First-principles data

compound  symmetry  case  method  volume [Å³/atom]  experiment
MnCa2O3  P-3m1, trigonal  -  r2SCAN+U  12.8  -
Sc4SbTe4  C2/m  +1% uniaxial strain along [001]  HISS  27.8  -
W2Ta  Fd-3m, cubic  -  PBEsol  17.0  -
Ti2NiSi2  P4/mbm  -  SevenNet-0 (machine-learned potential)  13.8  -
C18H9Cl2N3O3  P-1, triclinic  -  r2SCAN+rVV10  11.1  -
Sr2MgO6H6  P21/c, monoclinic  -  r²SCAN  9.5  -
CaBaAs2  P-6m2, hexagonal  uniaxial strain ε = -2% along [1-100]  HSE06  31.2  -
PtSn4-type Sn4Ir  -  under biaxial strain of -1.2% in the (010) plane  r²SCAN  22.9  unstrained Sn4Ir (I41/acd): volume = 22.66 Å³/atom (diffraction)
AuMgSr  P4/nmm, tetragonal  -  r²SCAN  26.8  -
Pb7SnNi2  C2, monoclinic  -  PET-OMat-S (machine-learned potential)  28.0  -
MoSbS4  P-1, triclinic  -  r2SCAN+rVV10  21.2  -
stannite Cu2CdSiTe4  I-42m  -1.2% biaxial strain in the (110) plane  PET-OMat-S (machine-learned potential)  28.3  -
MgNa2S2  Ibam, orthorhombic  -  HSE06  22.6  -
KSbBrF3  P-1, triclinic  -  r²SCAN  20.8  -
delafossite InAgO2  R-3m, rhombohedral  -  r2SCAN+rVV10  14.6  volume = 14.63 Å³/atom (diffraction)
GaBa2O3  Cmc21, orthorhombic  -  r²SCAN  19.4  -
SrBaN2Cl  P-1, triclinic  -  r2SCAN-L  21.6  -
Hf2N  P-3m1, trigonal  -  r²SCAN  15.5  -
Al2GaN3  P63mc, hexagonal  pressure: 12 GPa  PET-OMat-S (machine-learned potential)  10.4  -
Sc4Si3  I-43d  -  SG4  19.0  -
Ir3CoCa2Ge4  P-4m2, tetragonal  -  r²SCAN  17.6  -
Zn4SSe2Te  I-42m  -3% uniaxial strain along [001]  PBEsol  22.6  -
PbMo3  Pm-3n, cubic  -  PBEsol  16.7  -
Hf2ZrIrAu2Ga3  Amm2  -  r²SCAN  17.8  -